Simulation summary

Ca1 O11 Ti5 [Pnma] / r²SCAN / highest LO frequency of the IR-active modes: 922 cm^-1
GdSbSe [P4/nmm] / r²SCAN+rVV10 / absolute value of the nuclear quadrupole coupling constant of antimony: 529 MHz / highest pure quadrupole resonance frequency of antimony: 159 MHz / Se-site V_zz: -6.27 ×10²¹ V/m² / EFG asymmetry parameter η at the Se site: 0.00
cubic diamond (C), -1.2% uniaxial strain along [111] / HSE06 / calculated direct band gap: 6.889 eV; vs measured: unstrained C (diamond, Fd-3m): smallest direct gap 7.4 eV (single crystal, 300 K, type IIa, optical)
Ag3 Au2 Mg1 [R32] / r²SCAN / elastic constant C11: 164 GPa / elastic constant C12: 101 GPa / elastic constant C13: 70.9 GPa / elastic constant C33: 168 GPa / elastic constant C44: 22.4 GPa / elastic constant C14: 0.4 GPa
Bi4 Ni1 Pd2 [C2/m] / r²SCAN / interband ε_2 at 0.5 eV: 109 / interband ε_2 at 0.75 eV: 81 / interband ε_2 at 1 eV: 54 / interband ε_2 at 1.25 eV: 38 / interband ε_2 at 1.5 eV: 32 / interband ε_2 at 2 eV: 21
Ti2Pd9Sb [P4/mmm] / r²SCAN / distance between the nearest titanium and palladium atoms: 2.72 Å / Pd–Pd nearest-neighbor distance: 2.73 Å / distance between the nearest palladium and antimony atoms: 2.78 Å
Cd1 Mg1 Y1 [P6̄2m], (303̄1) surface plane / r²SCAN / WF: 3.51 eV
Mg2 Pd3 Ti1 [P4/mmm] / r²SCAN / DOS at the Fermi level: 0.70 per eV per atom
Al5 Au1 Mo1 Ta1 [Pmm2] / PBEsol / Debye characteristic temperature from elastic data: 445.9 K
tetragonal InBi(001)/fcc Cu(110) interface, coincidence cell 2 / r²SCAN+rVV10 / ideal work of separation (W_sep): 1.53 J m⁻² / minimum distance across the interface d_min: 2.64 Å / work function of InBi minus that of Cu: -0.0354 eV
S2 Te1 [R3̄m], -2% biaxial strain in the (0001) plane / rVV10 / lowest zone-center optical phonon frequency (negative if imaginary): 80.47 cm^-1
Cd1 S1 Te4 Zn4 [Imm2], Li substituting for Zn, site 4d at 0 0.41 0.05 / HSE06 / (-1/0) level relative to the valence band maximum: 0.05 eV / (-1/0) level's depth below the conduction band minimum: 1.97 eV
La1 O1 S1 [Cmce] / PBEsol / calculated band gap: 1.37 eV; vs measured: band gap 2.56 eV (powder, diffuse reflectance)
BaSr2GaO4F [I4/mcm], Si on Ga's site / r²SCAN with HSE06 band edges (remark: further charges may be stable) / number of unpaired electrons (q = +1): 0.00 / number of unpaired electrons (q = 0): 1
Ni2 Pt1 Zr5 [I4/mcm] / r²SCAN / real dielectric function ε_1(633 nm): -4.4 / imaginary relative permittivity (2nk) at 633 nm: 21
Sn1 Ti1 V2 [Ama2] / HSE03 / N(E) within ~0.2 eV of E_F: 1.236 states/eV per atom
Ba2 O4 Pb1 Pd1 [I4/mmm] / PBEsol / formation energy: -1.72 eV atom⁻¹
chalcopyrite AgGaS₂ [I4̄2d] / r²SCAN+rVV10 / atomic volume: 21.2 Å3/atom; vs measured: volume 21.30 Å³/atom (diffraction)
Ba3 Bi2 O9 Ru1 [P1̄] / HSE06 / calculated smallest direct gap: 1.33 eV
rhombohedral TlErS₂(0001)/rhombohedral Al₂O₃(0001) interface / r²SCAN+rVV10 / ideal work of separation (W_sep): 0.293 J m⁻² / minimum distance across the interface d_min: 2.76 Å / dipole-induced potential shift at the interface: -0.565 eV
Ba1 H1 S2 Sc1 [P4/mmm] / HSE06 / calculated smallest direct gap: 2.76 eV / calculated E_g^SOC: 2.34 eV
Cu3 Li2 Ni3 [Fmmm] / TM / formation energy: 0.07 eV atom⁻¹
tetragonal TlInTe2 [I4/mcm], on the r2SCAN+rVV10 structure / HSE06 with spin-orbit coupling / calculated band gap: 0.84 eV; vs measured: band gap 0.86 eV (indirect)
Li1 Se2 Tb1 [R3̄m], H interstitial / DD-RSH-CAM (remark: 4f levels left out) / (-1/+1) level relative to the valence band maximum: 1.70 eV / (-1/+1) level's depth below the conduction band minimum: 0.96 eV